DFT results

orthorhombic perovskite strontium zirconium trioxide (SrZrO3) in Pnma by r²SCAN, quasi-harmonic to first order, at constant pressure, with the electrons' part, if any → r2SCAN-calculated heat capacity Cp at room temperature 103.5 J/(mol K); vs expt.: heat capacity 103.4 J/(mol K) (298 K)
CaMg15O16 in Cmmm by r²SCAN, quasi-harmonic to first order, at constant pressure, with the electrons' part, if any → r2SCAN-calculated heat capacity Cp at room temperature 611 J/(mol K)
Ba2Bi2O2Te3 in C2/m by r²SCAN+rVV10, quasi-harmonic to first order, at constant pressure, with the electrons' part, if any → r2SCAN-calculated heat capacity Cp at room temperature 215.1 J/(mol K)
terbium orthoniobate (TbNbO4) in P2/c by r²SCAN, quasi-harmonic to first order, at constant pressure, with the electrons' part, if any → r2SCAN-calculated heat capacity Cp at room temperature 115.2 J/(mol K)
Th3SbAs3 in P213 by r²SCAN+rVV10, quasi-harmonic to first order, at constant pressure, with the electrons' part, if any → r2SCAN-calculated heat capacity Cp at room temperature 171.5 J/(mol K)
K2Al2O(OH)6 in Aea2 by r²SCAN, quasi-harmonic to first order, at constant pressure, with the electrons' part, if any → r2SCAN-calculated heat capacity Cp at room temperature 253 J/(mol K)
Ti2Cu2B3 in Cmcm by r²SCAN, quasi-harmonic to first order, at constant pressure, with the electrons' part, if any → r2SCAN-calculated heat capacity Cp at room temperature 128.1 J/(mol K)
MnCo3B4 in Pm by r²SCAN, quasi-harmonic to first order, at constant pressure, with the electrons' part, if any → r2SCAN-calculated heat capacity Cp at room temperature 152.0 J/(mol K)
FeSeS in Pmn21 by r²SCAN+rVV10, quasi-harmonic to first order, at constant pressure, with the electrons' part, if any → r2SCAN-calculated heat capacity Cp at room temperature 65.4 J/(mol K)
Sc6FeAl2 in Fm-3m by r²SCAN, quasi-harmonic to first order, at constant pressure, with the electrons' part, if any → r2SCAN-calculated heat capacity Cp at room temperature 221.4 J/(mol K)
zinc-blende magnesium monosulfide (MgS) by r²SCAN, quasi-harmonic to first order, at constant pressure, with the electrons' part, if any → r2SCAN-calculated heat capacity Cp at room temperature 43.8 J/(mol K); vs expt.: MgS (Fm-3m): heat capacity 45.6 J/(mol K) (298.15 K, evaluated compilation)
Pd4Al3Ge in R3 by r²SCAN, quasi-harmonic to first order, at constant pressure, with the electrons' part, if any → r2SCAN-calculated heat capacity Cp at room temperature 190.4 J/(mol K)